Calculations on ordered Ba0.25Sr0.75S in Cmmm with r2SCAN0 yield a calculated smallest direct gap of 4.252 eV. Calculations on BaBiO2I in I4mm with hybrid DFT (HSE06) yield a calculated smallest direct gap of 3.109 eV. Calculations on Zn7Se4S2Te in Cm (sheared by +1.8% between the [001] and [010] axes) with DFT (LDA) yield a calculated smallest direct gap of 0.788 eV. With B3LYP, we obtain for SrBiO3 in P21/c (+2.25% shear strain between [100] and [010]) a calculated smallest direct gap of 2.635 eV. With rev-vdW-DF2, we obtain for Sb2Si3S9 in P6_3/m (under biaxial strain of +2% in the (0001) plane) a calculated smallest direct gap of 1.876 eV. With hybrid DFT (HSE06), we obtain for ordered In0.25Al0.75P in P3m1 (sheared by +2.25% between the [0001] and [1-100] axes) a calculated smallest direct gap of 2.480 eV. Calculations on NaNbS2 in P-6m2 (-3% biaxial strain in the (0001) plane, other dimensions held) with LDA+SOC yield a calculated smallest direct gap of 1.466 eV. Calculations on BaAl2HfO6 in P4/mmm with HSE06@PBE yield a calculated smallest direct gap of 4.367 eV. With hybrid DFT (HSE06), we obtain for PdSiS2Te in C2/m (on the lattice of PdGeS2Te) a calculated smallest direct gap of 2.232 eV. Calculations on RbAgBr2 in R-3m (lattice parameters set to RbKBr2 values) with r2SCAN0+SOC yield a calculated smallest direct gap of 4.375 eV. Calculations on ε-InSe in P-6m2 with RS-DDH yield a calculated smallest direct gap of 1.210 eV. In the lab, it shows a band gap of 1.31 eV (4 K, near-band-edge photoluminescence peak). Calculations on Ruddlesden-Popper dibarium stannate in I4/mmm (under biaxial strain of +0.8% in the (001) plane) with DD-RSH-CAM yield a calculated smallest direct gap of 6.013 eV. Calculations on thortveitite-type dizinc pyrophosphate with hybrid DFT (HSE06) yield a calculated smallest direct gap of 6.539 eV and a median optical excitation energy of 14.10 eV. Calculations on BiSbS3 in Pmn2_1 with r2SCAN+D4 yield a calculated smallest direct gap of 1.563 eV. With DSH, we obtain for MgCd3S2Se2 in R3m a calculated smallest direct gap of 1.594 eV. With hybrid DFT (HSE06), we obtain for Pb3CdSe4 in Amm2 (at p = 2 GPa) a calculated smallest direct gap of 1.105 eV and a median optical excitation energy of 3.294 eV. Calculations on K2SnAs2 in Ibam with mTASK yield a calculated smallest direct gap of 2.271 eV. With DFT (PBEsol), we obtain for MgCd4S3Se2 in R3m a calculated smallest direct gap of 0.899 eV. With HSE12s, we obtain for ordered Sn0.5Ge0.5Te in R3m a calculated smallest direct gap of 1.282 eV. With PBEsol+D3(BJ), we obtain for InGa2Al3N6 in P3m1 (under biaxial strain of -0.75% in the (0001) plane) a calculated smallest direct gap of 1.100 eV. With r2SCAN+rVV10, we obtain for Al2InAs3 in Cmc2_1 (+0.75% uniaxial strain parallel to [001]) a calculated smallest direct gap of 1.639 eV. Calculations on CsAlSe2 in Immm (at 8 GPa) with rMS-RPBEl yield a calculated smallest direct gap of 3.446 eV. With HSE12s, we obtain for SrMgCdN2 in I4mm (on the lattice of SrMgZnN2) a calculated smallest direct gap of 1.405 eV. With DFT (r2SCAN), we obtain for ordered Cs1.5Na0.5Mo0.5W0.5O4 in P3m1 (under biaxial strain of +0.5% in the (0001) plane) a calculated smallest direct gap of 5.124 eV.